DFT results

HSE run on orthorhombic SrIn2Se4 (space group Cccm, no. 66) finished: calculated VBM–CBM gap = 2.6 eV
HSE run on monoclinic LiSi2As3 (space group Cc, no. 9) finished: calculated VBM–CBM gap = 1.2 eV
HSE06@PBE run on tetragonal GaAl2N3 (space group I4/mmm, no. 139), +3% uniaxial strain parallel to [100] finished: calculated VBM–CBM gap = 3.6 eV; vs lab value: GaAl2N3 (alloy, P63mc): band gap = 4.87 eV (film, optical transmittance and reflectance)
GW (G₀W₀@r2SCAN) run on AgZnGaTe3 (space group C2221), start: r²SCAN finished: calculated VBM–CBM gap = 1.6 eV
HSE run on rhombohedral BiInTe3 (space group R-3m, no. 166) finished: calculated VBM–CBM gap = 0.5 eV
r²SCAN run on cubic MgPdAs (space group F-43m, no. 216) finished: calculated VBM–CBM gap = 0.0 eV
WC run on trigonal SrAl2Ge2 (space group P-3m1, no. 164) finished: calculated VBM–CBM gap = 0.0 eV
HSE06@PBE run on rhombohedral ordered ZnSe0.5Te0.5 (space group R3m, no. 160), +1% (0001) biaxial strain finished: calculated VBM–CBM gap = 1.4 eV; vs lab value: unstrained ZnSe0.5Te0.5 (alloy, F-43m): band gap = 2.12 eV
GGA-PBEsol run on (001) bct In surface, 9.0 Å thick layer finished: calculated VBM–CBM gap = 0.0 eV; vs lab value: bulk In (I4/mmm): band gap = 0 eV (a metal, no gap)
r²SCAN run on orthorhombic SrTm2UO7 (space group Cmcm, no. 63) (remark: 4f levels left out) finished: calculated VBM–CBM gap = 1.3 eV
r²SCAN run on RaGaSiH (space group P63mc) finished: calculated VBM–CBM gap = 0.5 eV
GGA-PBEsol run on Cu3Au-type Pt3Sn, +2% (001) biaxial strain finished: calculated VBM–CBM gap = 0.0 eV
LDA run on BiSbSe3, sheet, +2.25% in-plane biaxial strain finished: calculated VBM–CBM gap = 0.4 eV
r²SCAN run on trigonal Cs2LaAcO4 (space group P-3m1, no. 164) finished: calculated VBM–CBM gap = 3.2 eV
r²SCAN run on monoclinic Mg2Al2O5 (space group P21, no. 4) finished: calculated VBM–CBM gap = 4.5 eV
HSE run on trigonal Cs6PtO2 (space group P-31m, no. 162) finished: calculated VBM–CBM gap = 1.9 eV
vdW-DF-cx run on TaNbP2 (space group P4/mmm) finished: calculated VBM–CBM gap = 0.0 eV
revPBE run on L12 Zr3Al finished: calculated VBM–CBM gap = 0.0 eV; vs lab value: band gap = 0 eV (a metal, no gap)
HSE run on Cs2GaAlH4 (space group Pmc21) finished: calculated VBM–CBM gap = 1.5 eV
PW91 run on K2Ag4Cl4IBr (space group Pm) finished: calculated VBM–CBM gap = 2.0 eV
HSE run on Tm2Lu4S9 (space group P1) (remark: 4f levels left out) finished: calculated VBM–CBM gap = 2.9 eV
HSEsol run on trigonal CuInNF (space group P3m1, no. 156) (remark: doubtful: the step to a band edge, which was taken from another method's bands, may not hold here) finished: calculated VBM–CBM gap = 1.1 eV
GGA-PBE run on monoclinic ordered LiTa0.5Nb0.5O3 (space group C2/m, no. 12) finished: calculated VBM–CBM gap = 3.7 eV
RPBE run on trigonal LiNiSSe (space group P3m1, no. 156) finished: calculated VBM–CBM gap = 0.0 eV
r²SCAN run on VNb (space group Pm-3m) finished: calculated VBM–CBM gap = 0.0 eV
HSE run on CsKPtP2 (space group Cmcm) finished: calculated VBM–CBM gap = 1.5 eV
GGA-PBE run on tetragonal Ru2Al3 (space group I4/mmm, no. 139), lattice parameters set to W2Al3 values finished: calculated VBM–CBM gap = 0.0 eV
HSE run on tetragonal RaCd2As2 (space group I4/mmm, no. 139) finished: calculated VBM–CBM gap = 0.5 eV
B3LYP run on B3 AlAs, +2% (111) biaxial strain finished: calculated VBM–CBM gap = 2.8 eV; vs lab value: unstrained AlAs (zincblende, F-43m): band gap = 2.15 eV (300 K, indirect)
HSE run on alpha-CsPbI3 finished: calculated VBM–CBM gap = 1.8 eV
LDA run on cubic ordered AlSb0.25As0.75 (space group P-43m, no. 215) finished: calculated VBM–CBM gap = 0.8 eV
HSE run on monoclinic HfSe2I2 (space group C2/m, no. 12) finished: calculated VBM–CBM gap = 2.1 eV